Q: What does DFT-HSE06 give for antifluorite magnesium silicide?
A: The static dielectric constant is 20.4.
Experimentally, it has a static permittivity of 20.

Q: What does PET-OMat-S (machine-learned potential) give for Ca1 Pd2 Sb1 (space group Pnma, no. 62)?
A: The bulk modulus is 78 GPa.

Task: estimate the DFT-r2SCAN result for Rh1 S1 Te1 (space group P2_1/c, no. 14).
Answer: field gradient Vzz (Rh) 4.54 ×10²¹ V/m², field gradient's asymmetry (Rh) 0.54, field gradient Vzz (Te) 27.6 ×10²¹ V/m², field gradient's asymmetry (Te) 0.61, field gradient Vzz (S) 5.43 ×10²¹ V/m² and field gradient's asymmetry (S) 0.53

Q: What does DFT-r2SCAN give for Rh3AuAl4 (space group P4/mmm)?
A: The mean Bader basin volume (Rh) is 22.0 Å³, the mean Bader basin volume (Au) is 23.4 Å³ and the mean Bader basin volume (Al) is 5.5 Å³.

Q: What does DFT-r2SCAN give for Ru1 Zn5 (space group Cmmm, no. 65)?
A: The field gradient Vzz (Ru) is -5.48 ×10²¹ V/m², the field gradient's asymmetry (Ru) is 0.25, the quadrupole coupling size (Ru) is 61.0 MHz and the highest NQR line (Ru) is 18.1 MHz.

Task: estimate the r2SCAN+U result for perovskite BiCu3Fe4O12.
Answer: largest atomic moment 3.92 μB, magnetisation 0.00 T and lead of parallel spins over the best other order -191 meV per magnetic atom

Task: estimate the DFT-r2SCAN result for La1 Ni5 Si3 (space group Cmcm, no. 63).
Answer: states at the Fermi level per eV per atom of its element (La 5d) 0.46, states at the Fermi level per eV per atom of its element (La 4f) 0.058, states at the Fermi level per eV per atom of its element (Ni 3d) 0.42 and states at the Fermi level per eV per atom of its element (Si 3p) 0.29

Q: What does DFT-r2SCAN give for Ba4RhGa3 (space group Pmm2)?
A: The interband ε2 (0.5 eV) is 42, the interband ε2 (0.75 eV) is 28, the interband ε2 (1 eV) is 20, the interband ε2 (1.25 eV) is 19, the interband ε2 (1.5 eV) is 14 and the interband ε2 (2 eV) is 15.

Q: What does r2SCAN+rVV10 give for Cd1 Cu2 S3 Se1 Sn1 (space group Cm, no. 8)?
A: The formation energy is -0.50 eV per atom.

Q: What does DFT-r2SCAN give for Bi1 In1 Nb1 O6 (space group P4_2nm, no. 102) (remark: has imaginary modes; without LO-TO splitting)?
A: The highest zone-center phonon frequency is 767 cm⁻¹.

Q: What does DFT-r2SCAN give for the (1 0 0) face of Cu3 La4 Si1 (space group Pm, no. 6)?
A: The surface energy is 0.99 J/m².

Task: estimate the DFT-PBEsol result for W2MoTc (space group Fm-3m).
Answer: formation energy 0.03 eV per atom

Task: estimate the r2SCAN+U result for ZnMn2O4 (space group I41/amd).
Answer: largest atomic moment 3.33 μB, magnetisation 0.00 T and lead of parallel spins over the best other order -44 meV per magnetic atom

Task: estimate the r2SCAN + SOC result for Au1 Dy1 Ge1 (space group P6_3mc, no. 186) (remark: The undoped crystal's own electrons and holes change the coefficient by 10 μV/K or more up to 10²⁰ per cm³ at 300 K, up to 10²⁰ at 600 K and up to 10²⁰ at 900 K, and the second set's often at heavier doping and lower temperature too. Those values, of which some even have their sign reversed, hang on the overlap, and on giving electrons and holes the same relaxation time. r2SCAN can close a real gap. In the DFT code and without spin-orbit coupling, HSE06 gives these bands no gap).
Answer: undoped Seebeck coefficient (300 K) -33 μV/K, undoped Seebeck coefficient (600 K) -27 μV/K and undoped Seebeck coefficient (900 K) -16 μV/K

Q: What does DFT-r2SCAN give for Ca2YMg6 (space group P6/mmm)?
A: The states at the Fermi level is 0.78 per eV per atom.

Task: estimate the r2SCAN shifted to the HSE06 gap result for Ca2ZrTiN4 (space group P2/m).
Answer: calculated onset above band gap 0.69 eV, onset of direct absorption at 10 per μm 2.07 eV, direct absorption at 589 nm 11 per μm and efficiency of an ideal solar cell 0.5 μm thick by direct absorption 15.4 %

Q: What does DFT-r2SCAN give for As1 P1 Si1 Zn1 (space group Cc, no. 9)?
A: The formation energy is -0.34 eV per atom.

Q: What does DFT-r2SCAN give for Nb1 Ru2 Zn1 (space group P4/mmm, no. 123)?
A: The quadrupole coupling size (Ru) is 85.1 MHz, the highest NQR line (Ru) is 25.5 MHz, the field gradient Vzz (Zn) is 0.04 ×10²¹ V/m², the field gradient's asymmetry (Zn) is 0.00, the quadrupole coupling size (Zn) is 0.125 MHz and the highest NQR line (Zn) is 0.037 MHz.

Task: estimate the DFT-r2SCAN result for SiN2 (space group Pa-3).
Answer: volume 7.3 Å³ per atom

Q: What does r2SCAN+rVV10 give for K1 O3 Rb1 Sn2 (space group R-3m, no. 166)?
A: The bulk modulus is 33 GPa.

Task: estimate the r2SCAN+rVV10 result for Ca5 Se4 Te1 (space group I4/m, no. 87).
Answer: energy above hull 20 meV/atom, cohesive energy 4.67 eV/atom, density 3.96 g/cm³ and formation energy with spin-orbit coupling -2.231 eV/atom

Task: estimate the r2SCAN+rVV10 result for rocksalt potassium chloride (space group Fm-3m, no. 225).
Answer: bulk over shear modulus 1.92, longitudinal sound speed 4.18 km/s, transverse sound speed 2.32 km/s, mean sound speed 2.58 km/s, Debye temperature 246 K and minimum lattice thermal conductivity 0.50 W/(m K)
When KCl (Fm-3m) is measured, the longitudinal speed of sound is 3.93 km/s (from the elastic moduli and density), the transverse speed of sound is 2.182 km/s (rock salt, 298 K, Hill average from single-crystal elastic constants, ultrasonic pulse) and the Debye temperature is 230 K (approximate).

Task: estimate the r2SCAN+rVV10 result for Mg5 Se4 Te1 (space group R3m, no. 160).
Answer: volume 27.4 Å³ per atom

Q: What does r2SCAN+rVV10 with HSE06 band edges give for the tetragonal PbTiO3(100)/cubic ZnSe(110) heterojunction?
A: The valence offset (film less substrate) is -0.628 eV and the conduction offset (film less substrate) is -0.112 eV.

Q: What does r2SCAN+U give for Co1 K2 Pt2 S4 (space group C2/m, no. 12)?
A: The density is 5.13 g/cm³.

Q: What does r2SCAN+rVV10 give for Dy1 K3 Sc2 Te6 (space group C2/m, no. 12)?
A: The electron density of states mass is 1.7 m_e, the effective density of conduction states at 300 K is 5.8e+19 per cm³, the distance to the next conduction band is 0.11 eV, the hole mass is 0.46 m_e, the hole density of states mass is 0.91 m_e and the effective density of valence states at 300 K is 2.2e+19 per cm³.

Q: What does DFT-r2SCAN give for Co21Ga2B6 (space group Fm-3m)?
A: The highest phonon frequency is 577 cm-1, the mean phonon frequency is 267 cm-1, the Debye temperature of the mean phonon frequency is 512 K, the widest phonon gap is 115 cm-1, the zero point energy is 49.6 meV/atom and the isochoric specific heat at 298 K is 0.428 J/(g K).

Task: estimate the AM05 result for O1 S8 W3 (space group Cmmm, no. 65) (at 4 GPa).
Answer: density of states within about 0.4 eV of the Fermi level 0.538 states/eV per atom

Task: estimate the DFT-r2SCAN result for Cr3Si-type Mo3Pt.
Answer: lattice constant a 4.990 Å, density 12.91 g/cm³, mean distance to the nearest neighbour 2.569 Å, shortest distance from Mo to its first shell of neighbours 2.495 Å and longest distance from Mo to its first shell of neighbours 3.056 Å
Experiment gives Mo3Pt (Pm-3n) a = 4.987 Å.

Task: estimate the PET-MAD-S 1.6 (machine-learned potential) result for Rb3 S4 W1 (space group I-43m, no. 217).
Answer: Poisson's ratio (Hill average) 0.268

Task: estimate the r2SCAN+rVV10 shifted to the HSE06 gap result for In2Se3 (space group Cc).
Answer: calculated onset above band gap 0.15 eV, onset of direct absorption at 10 per μm 2.70 eV, direct absorption at 589 nm 3.9 per μm and efficiency of an ideal solar cell 0.5 μm thick by direct absorption 27.4 %

Task: estimate the DFT-r2SCAN result for B3 F3 Li2 O4 (space group P2_12_12_1, no. 19).
Answer: shear modulus 19.2 GPa, Young's modulus 48.6 GPa, Poisson ratio 0.26, density 2.13 g/cm³, hydrostatic bulk modulus 26.0 GPa and universal anisotropy index 2.5